Y6CoSe5 (yttrium cobalt selenide) (C2/m, #12)
functional: r2SCAN meta-GGA
shear modulus: 43.5 GPa
Young's modulus: 107 GPa
Poisson ratio: 0.23
density: 5.63 g/cm³
hydrostatic bulk modulus: 66.8 GPa
universal anisotropy index: 0.26

intermetallic BaSrSn3 (Cmcm, #63)
functional: r2SCAN meta-GGA
shear modulus: 15.6 GPa
Young's modulus: 40.6 GPa
Poisson ratio: 0.30
density: 5.34 g/cm³
hydrostatic bulk modulus: 33.7 GPa
universal anisotropy index: 1.3

alpha-vanadia (Pmmn, #59)
functional: r²SCAN+U
shear modulus: 34.7 GPa
Young's modulus: 88 GPa

Ni5SiS2 (I4/mmm, #139)
functional: r²SCAN+rVV10
shear modulus: 49.0 GPa
Young's modulus: 119 GPa
Poisson ratio: 0.21
density: 6.14 g/cm³
hydrostatic bulk modulus: 59.3 GPa
universal anisotropy index: 2.1

Hf3ZrN3 (hafnium zirconium nitride) (I-43m, #217)
functional: r2SCAN meta-GGA
shear modulus: 114 GPa
Young's modulus: 292 GPa
Poisson ratio: 0.28
density: 11.9 g/cm³
hydrostatic bulk modulus: 222 GPa
universal anisotropy index: 0.09

intermetallic Ca2Pt4Zn3Al (P-4m2, #115)
functional: r2SCAN meta-GGA
shear modulus: 28.0 GPa
Young's modulus: 77.4 GPa
Poisson ratio: 0.38
density: 9.77 g/cm³
hydrostatic bulk modulus: 107 GPa
universal anisotropy index: 0.27

zinc(II) sulfide (P6_3mc, #186)
functional: r2SCAN meta-GGA
shear modulus: 35.8 GPa
Young's modulus: 93.2 GPa
Poisson ratio: 0.30
density: 4.13 g/cm³
hydrostatic bulk modulus: 78.5 GPa
universal anisotropy index: 0.16
observed: ZnS (F-43m): Young's modulus = 87.6 GPa; ZnS (phase not stated): Poisson's ratio = 0.29 (CVD), density = 4.088 g/cm³ (single crystal, 300 K); ZnS (zincblende, F-43m): bulk modulus = 75 GPa; ZnS (β, F-43m): shear modulus = 31.2 GPa

CrPoAt (P21/m)
functional: r²SCAN+rVV10
shear modulus: 13 GPa
Young's modulus: 33 GPa

CaCuAuP (calcium copper gold phosphide) (P4/nmm, #129)
functional: r2SCAN meta-GGA
shear modulus: 27.7 GPa
Young's modulus: 74.3 GPa
Poisson ratio: 0.34
density: 7.34 g/cm³
hydrostatic bulk modulus: 74.0 GPa
universal anisotropy index: 2.5

HfTe4Cl6 (P-1, #2)
functional: r²SCAN+rVV10
shear modulus: 6.8 GPa
Young's modulus: 18.1 GPa
Poisson ratio: 0.33
density: 4.46 g/cm³
hydrostatic bulk modulus: 16.5 GPa
universal anisotropy index: 4.6

Tb8Rh5C12 (C2/m)
functional: r2SCAN meta-GGA
shear modulus: 62.4 GPa
Young's modulus: 160 GPa
Poisson ratio: 0.28
density: 8.71 g/cm³
hydrostatic bulk modulus: 117 GPa
universal anisotropy index: 0.48

intermetallic MgHfIr2 (P4/mmm, #123)
functional: r2SCAN meta-GGA
shear modulus: 81.7 GPa
Young's modulus: 214 GPa
Poisson ratio: 0.31
density: 15.1 g/cm³
hydrostatic bulk modulus: 186 GPa
universal anisotropy index: 1.2

Pd7CuP2 (palladium copper phosphide) (I4/mmm, #139)
functional: r2SCAN meta-GGA
shear modulus: 51.1 GPa
Young's modulus: 140 GPa
Poisson ratio: 0.37
density: 9.78 g/cm³
hydrostatic bulk modulus: 173 GPa
universal anisotropy index: 0.16

intermetallic MnCo5Al4 (P4/mmm, #123)
functional: r2SCAN meta-GGA
shear modulus: 124 GPa
Young's modulus: 304 GPa
Poisson ratio: 0.22
density: 6.65 g/cm³
hydrostatic bulk modulus: 182 GPa
universal anisotropy index: 0.49

La4GeP2Se (P2/m, #10)
functional: r²SCAN+rVV10
shear modulus: 42.0 GPa
Young's modulus: 105 GPa
Poisson ratio: 0.25
density: 5.61 g/cm³
hydrostatic bulk modulus: 71.5 GPa
universal anisotropy index: 1.0

LiFeSi2O6 (C2/c, #15)
functional: r²SCAN+U
shear modulus: 66.0 GPa
Young's modulus: 167 GPa
Poisson ratio: 0.27
density: 3.41 g/cm³
hydrostatic bulk modulus: 117 GPa
universal anisotropy index: 0.63